Computed values

Task: estimate the r2SCAN+SOC result for holes in GaCuTeSe [I2₁2₁2₁, #24] (remark: The undoped crystal's own electrons and holes change the coefficient by 10 μV/K or more up to 10¹⁸ per cm³ at 600 K and up to 10¹⁹ at 900 K, and the second set's often at heavier doping and lower temperature too. Those values, of which some even have their sign reversed, hang on the gap, and on giving electrons and holes the same relaxation time. r2SCAN usually makes a gap too narrow. HSE06 gives these bands a gap of 1.09 eV).
Answer: Seebeck coefficient S at T = 600 K and doping concentration 1e+18 cm⁻³ 502 μV K⁻¹, Seebeck coefficient S at T = 600 K and doping concentration 1e+19 cm⁻³ 382 μV K⁻¹, Seebeck coefficient S at T = 600 K and doping concentration 1e+20 cm⁻³ 204 μV K⁻¹ and Seebeck coefficient S at T = 600 K and doping concentration 1e+21 cm⁻³ 94 μV K⁻¹

Q: What does r2SCAN+SOC give for C₁₇H₁₇N₃O [P2₁, #4]?
A: The valence-band spin splitting is 0.00 meV and the spin-orbit-induced spin splitting in the conduction band is 0.00 meV.

Q: What does r2SCAN with HSE06 band edges give for a molybdenum-on-arsenic substitution in Ag₂VO₆As [P-1, #2]?
A: The 0–0 transition energy for hole capture starting from charge state 0 is 2.32 eV, the relaxation energy for hole capture in charge state 0 is 0.56 eV, the ⟨ħω⟩ (h⁺ capture, initial q = 0) is 71 meV, the classical energy barrier for hole capture by multiphonon emission at charge 0 is 1.36 eV, the emission peak energy for radiative hole capture in charge state 0 is 1.75 eV and the emission FWHM at 300 K for hole capture in charge state 0 is 0.50 eV.

Q: What does r2SCAN meta-GGA give for β-MoMgO₄ [C2/m, #12] (gap: own, wavelength: 589, thickness: 500)?
A: The calculated optical absorption edge minus bandgap is 0.17 eV, the calculated EP at the smallest direct gap is 0.00 eV, the real refractive index (589 nm) is 2.10 and the optical birefringence at 589 nm is 0.047.
In the lab, it shows a refractive index of 1.84 (powder, at 589 nm, greatest principal value, grain immersion in white light).

Q: What does GGA-PBEsol give for a neutral missing phosphorus atom (site 6 of 6) in MoWTaP₃ [Pmm2, #25] (48 atoms/cell)?
A: The electronic density of states near the Fermi level (within about 0.4 eV) is 0.429 states/eV per atom.

Q: What does GGA-PBEsol give for BaAl4S7 [C2/c]?
A: The effective mass of electrons is 0.35 m_0.

Q: What does r2SCAN meta-GGA give for Ag₃YLa₂ [P4/mmm, #123]?
A: The Ag 4d orbital occupancy per atom is 9.7 and the DOS-weighted average of E − EF over occupied Ag 4d states is -5.11 eV.

Q: What does r2SCAN+U give for CrBaF₅ [C2/c, #15]?
A: The magnetic moment is 0.00 Bohr magnetons per atom.

Task: estimate the r2SCAN meta-GGA result for Al₈Zr₃Sc [R3m, #160].
Answer: minimum Al–Al interatomic distance 2.65 angstrom, minimum Zr–Al interatomic distance 3.10 angstrom and minimum Sc–Al interatomic distance 3.12 angstrom

Task: estimate the HSE06+D3(BJ) result for C3H6N8 [P-1] (at 2 GPa).
Answer: calculated bandgap energy 5.24 eV

Task: estimate the r2SCAN+D4 result for V₂HgO₆ [C2/m, #12].
Answer: shear elastic modulus 34 GPa and Young modulus 88 GPa

Task: estimate the r2SCAN+rVV10 result for Ta₄FeTe₄ [Pbam, #55].
Answer: calculated density 9.11 g/cm³

Q: What does r2SCAN meta-GGA give for ordered MgS₀.₂Te₀.₈ [I-4m2, #119]?
A: The calculated bandgap energy is 2.81 eV.

Q: What does HSE06 hybrid DFT give for FeGeAsO₆ [P-31c, #163]?
A: The calculated bandgap energy is 3.50 eV.

Q: What does r2SCAN meta-GGA give for Al₂ZnTe₄ [I-42m, #121]?
A: The ΔEf is -0.57 eV atom⁻¹.

Task: estimate the HSE06 hybrid DFT result for a random substitutional alloy of Al₁.₈₇₅Lu₀.₁₂₅O₃ [R-3c, #167].
Answer: calculated band gap with SOC 7.28 eV, calculated band gap bowing parameter 6.86 eV and band gap bowing with SOC 11.34 eV

Task: estimate the r2SCAN+rVV10 result for K3AuS2 [R-3c].
Answer: S NQCC (absolute value) 17.3 MHz and highest pure quadrupole resonance frequency of sulfur 8.64 MHz

Task: estimate the r2SCAN+U+rVV10 result for Mn₃SrI₈ [R-3m, #166].
Answer: avg. Bader vol. (Sr) 19.1 Å^3, avg. Bader vol. (Mn) 14.1 Å^3 and avg. Bader vol. (I) 47.2 Å^3

Task: estimate the r2SCAN meta-GGA result for Si6C5Ge [Pm].
Answer: a-axis lattice constant 5.615 angstrom, lattice parameter b 3.158 angstrom and c 7.943 angstrom

Q: What does r2SCAN meta-GGA give for CaSeO4 [Cmcm]?
A: The E_hull is 0.0 meV/atom, the atomisation energy per atom is 4.47 eV atom⁻¹ and the calculated density is 3.64 g/cm³.
Experimentally, CaSeO4 (tetragonal, I41/a) has a density of 3.93 g/cm³.

Q: What does HSE06 hybrid DFT give for a (10-10)-oriented AlZr₆As₂ surface [P-62m, #189] (film thickness 12.7 Å)?
A: The calculated bandgap energy is 0.00 eV.

Q: What does r2SCAN meta-GGA give for Ni₃Fe [Pmmn, #59]?
A: The interband contribution to ε2 at 3 eV is 13 and the interband contribution to ε2 at 5 eV is 5.1.

Task: estimate the r2SCAN+rVV10 result for Cs2RbOCl [Cmcm].
Answer: effective mass of electrons 0.44 m_0

Q: What does r2SCAN meta-GGA give for GaNi₂Y₆ [Immm, #71]?
A: The g(EF) is 0.87 per eV per atom.

Q: What does GGA-PBEsol give for CoTi₂ [I4/mmm, #139] (at a pressure of 8 GPa)?
A: The volume is 13.1 Å³/atom.
In experiments on CoTi2 (Fd-3m) at ambient pressure, the volume is 12.70 Å³/atom (diffraction).

Q: What does HSE06 hybrid DFT give for ZnBaOSe [Cmcm, #63]?
A: The high-frequency dielectric constant is 4.95, the index of refraction (n) is 2.22, the refractive index anisotropy (Δn) is 0.171, the below-gap reflectance is 0.144 and the αel is 11.4 Å³ per formula unit.

Q: What does rVV10 give for C20H8N2S4 [P21] (remark: without LO-TO splitting)?
A: The maximum zone-center phonon frequency (no LO-TO splitting) is 3163 cm⁻¹.

Q: What does r2SCAN+rVV10 give for amorphous Sn51Zn22W20Ga7 oxide (remark: a learned potential made the glass; this method failed its lab check; its conductivities tend to be low)?
A: The harmonic (Allen-Feldman) thermal conductivity at 600 K is 0.795 W m-1 K-1.

Task: estimate the vdW-DF3-opt2 result for catangasite (TaGa₃Ca₃Si₂O₁₄).
Answer: calculated bandgap energy 4.01 eV

Task: estimate the r2SCAN+rVV10 shifted to the HSE06 gap result for Cs2Li2CeSe4 [C2/m].
Answer: calculated energy difference ΔE (absorption onset minus band gap) 0.46 eV, direct-transition absorption onset at α = 10 × 10⁴ cm⁻¹ 2.59 eV, optical absorption coefficient for vertical transitions at a wavelength of 589 nm 0.26 per μm and ideal solar conversion efficiency of a 0.5 micron thick PV cell without phonon-assisted absorption 14.8 %

Task: estimate the r2SCAN+rVV10 result for Ba₂PCl [R-3m, #166] (temp. 300 K).
Answer: 50% thermal conductivity accumulation frequency 53 cm⁻¹ and 90% thermal conductivity accumulation frequency 94 cm⁻¹

Q: What does r2SCAN+rVV10 give for Rh(111) on top of HfO₂(001) (baddeleyite type) (remark: this method failed a lab check: a work of adhesion's change between two substrates)?
A: The work of separation is 1.59 J/m2, the adhesion energy Wad (capped at twice the metal's surface energy) is 1.59 J/m2 and the wetting angle is 114 °.